{"formula": "Ni₄Y₂Zn₅", "sg": "Fmmm, #69", "xc": "r2SCAN", "hyperbolic window width [eV]": 0.00, "average interband contribution to Im(ε) in the 800–2500 nm range": 37}
{"formula": "CoGaGe₂", "sg": "Cmcm, #63", "xc": "r2SCAN", "imaginary part of the dielectric constant due to interband transitions at 3 eV": 30, "imaginary part of the dielectric constant due to interband transitions at 5 eV": 13}
{"formula": "HfSc₃Si₈", "sg": "Pmm2, #25", "xc": "r2SCAN", "electric field gradient Vzz at Hf [×10²¹ V/m²]": 2.78, "quadrupole asymmetry parameter for hafnium": 0.58, "size of the Hf NMR quadrupolar coupling CQ [MHz]": 227, "highest NQR transition frequency for Hf [MHz]": 46.9}
{"formula": "SrCaCu2", "sg": "R3m", "xc": "r2SCAN+rVV10", "imaginary part of the dielectric constant due to interband transitions at 0.5 eV": 60, "imaginary part of the dielectric constant due to interband transitions at 0.75 eV": 41, "imaginary part of the dielectric constant due to interband transitions at 1 eV": 21, "imaginary part of the dielectric constant due to interband transitions at 1.25 eV": 15, "imaginary part of the dielectric constant due to interband transitions at 1.5 eV": 15, "imaginary part of the dielectric constant due to interband transitions at 2 eV": 4.9}
{"formula": "AsCrNb₁₀Te₁₅V", "sg": "Pm, #6", "xc": "r2SCAN", "bulk modulus B [GPa]": 55}
{"formula": "BaAsF", "sg": "Cmcm", "case": "at 300 K", "xc": "r2SCAN+rVV10", "remark": "metallic, and in good metals electrons carry most of the heat; the lattice part leaves out scattering by electrons, so may be too high", "κL along a in a single 100 nm grain [W/(m K)]": 2.8, "phonon thermal conductivity in the b direction inside one 100 nm grain [W/(m K)]": 1.8, "intragrain lattice thermal conductivity along c for a grain size of 100 nm [W/(m K)]": 3.4}
{"formula": "rutile O₂Sn", "case": "complex formed by substitutional F on the O site and substitutional F on the O site", "xc": "r2SCAN", "Eb for F_O• + F_O• -> (F_O–F_O)•• (energy released on pairing) [eV]": -0.24}
{"formula": "InP₂Se₆Tl", "sg": "P1̄, #2", "case": "at the r2SCAN+rVV10 geometry", "xc": "r2SCAN0", "calculated min. direct gap [eV]": 3.22}
{"formula": "GeN₃P", "sg": "P2₁, #4", "xc": "r2SCAN", "largest squared electromechanical coupling factor for thickness-shear vibration [%]": 4.1, "highest transverse thin-film piezoelectric coefficient e31,f [C/m²]": 0.57, "largest energy harvesting figure of merit e31,f²/ε [GPa]": 4.2}
{"formula": "Cs₂Se₃Si₂Te₂", "sg": "P2₁3, #198", "xc": "r2SCAN+rVV10", "V/N [Å³ per atom]": 38.9}
{"formula": "CoMgPt₂", "sg": "P4/mmm, #123", "xc": "r2SCAN + spin-orbit coupling", "MAE density [MJ/m³]": -2.22, "magnetocrystalline anisotropy (MCA) [meV per magnetic atom]": -0.80, "spin magnetization [T]": 0.50}
{"formula": "Lu8CNO6", "sg": "Fm-3m", "xc": "HSE06", "E_form [eV atom⁻¹]": -2.42}
{"formula": "Al₃Au₂Sr₃", "sg": "Cmcm, #63", "xc": "r2SCAN", "400–700 nm absorption cross section per volume of a sphere in water in the small-particle limit [μm²/μm³]": 26, "700–1350 nm absorption cross section per volume of a sphere in water in the small-particle limit [μm²/μm³]": 7.0}
{"formula": "Hf2FeCo", "sg": "Fm-3m", "xc": "r2SCAN + spin-orbit coupling", "spin magnetization [T]": 0.21}
{"formula": "rock salt CTi", "sg": "Fm3̄m, #225", "xc": "r2SCAN", "calculated density [g/cm³]": 4.91, "formation energy with respect to competing phases [meV per atom]": -47, "cohesive energy per atom [eV atom⁻¹]": 7.12, "density of states at the Fermi level [per eV per atom]": 0.12, "observed": "density = 4.93 g/cm³ (face-centred cubic, 298 K), cohesive energy = 7.3 eV per atom (rock salt)"}
{"formula": "Mn2As", "sg": "Pm", "xc": "r2SCAN", "worst-axis resistivity scaling figure of merit ρ0 × λ [×10⁻¹⁶ Ω m²]": 74.7}
{"formula": "alpha-quartz O₂Si", "case": "Cu in an interstitial position", "xc": "r2SCAN with HSE06 band edges", "(+1/+2) level relative to the valence band maximum [eV]": 1.34, "(+1/+2) level's depth below the conduction band minimum [eV]": 6.44, "(-1/+1) level relative to the valence band maximum [eV]": 6.06, "(-1/+1) level's depth below the conduction band minimum [eV]": 1.72}
{"formula": "CaP₇", "sg": "P2₁/c, #14", "xc": "r2SCAN", "calculated min. direct gap [eV]": 1.46}
{"formula": "C₈H₁₆Au₂N₈Pt", "sg": "P1̄, #2", "xc": "r2SCAN+rVV10", "V/N [Å³ per atom]": 10.3, "observed": "volume = 10.82 Å³/atom (90 K, diffraction)"}
{"formula": "Al₃Ge₂IrLa₃", "sg": "P6̄2m, #189", "xc": "r2SCAN", "stiffness coefficient c11 [GPa]": 111, "stiffness coefficient c12 [GPa]": 56.4, "stiffness coefficient c13 [GPa]": 61.2, "stiffness coefficient c33 [GPa]": 179, "stiffness coefficient c44 [GPa]": 77.3}
{"formula": "In₂Pd₉Te", "sg": "P4/mmm, #123", "xc": "r2SCAN", "unscreened Drude ħω_p [eV]": 2.82, "lowest principal unscreened plasma frequency [eV]": 2.38, "localised surface plasmon Q factor (−ε1/ε2) for 633 nm light": 0.22, "solar energy absorption of an opaque layer [%]": 37, "visible transmittance T_vis at a film thickness of 10 nm [%]": 18, "hyperbolic window width [eV]": 0.00}
{"formula": "Ti5Si3", "sg": "P63/mcm", "case": "interstitial O", "xc": "r2SCAN", "binding energy for single-O insertion [eV]": 5.75, "V(host + one O atom) − V(host) [Å³]": -2.9, "O-induced change in net cell magnetic moment (one atom added) [μ_B]": 0.00}
{"formula": "ordoñezite (O₆Sb₂Zn)", "xc": "r2SCAN", "electric field gradient Vzz at Zn [×10²¹ V/m²]": 1.94, "quadrupole asymmetry parameter for zinc": 0.49, "size of the Zn NMR quadrupolar coupling CQ [MHz]": 5.72, "highest NQR transition frequency for Zn [MHz]": 1.65, "electric field gradient Vzz at Sb [×10²¹ V/m²]": -4.28, "quadrupole asymmetry parameter for antimony": 0.14}
{"formula": "GeMo₂Si₃", "sg": "Amm2, #38", "xc": "r2SCAN", "λe-ph": 0.088, "conduction-electron mean free path at 300 K [nm]": 36.20}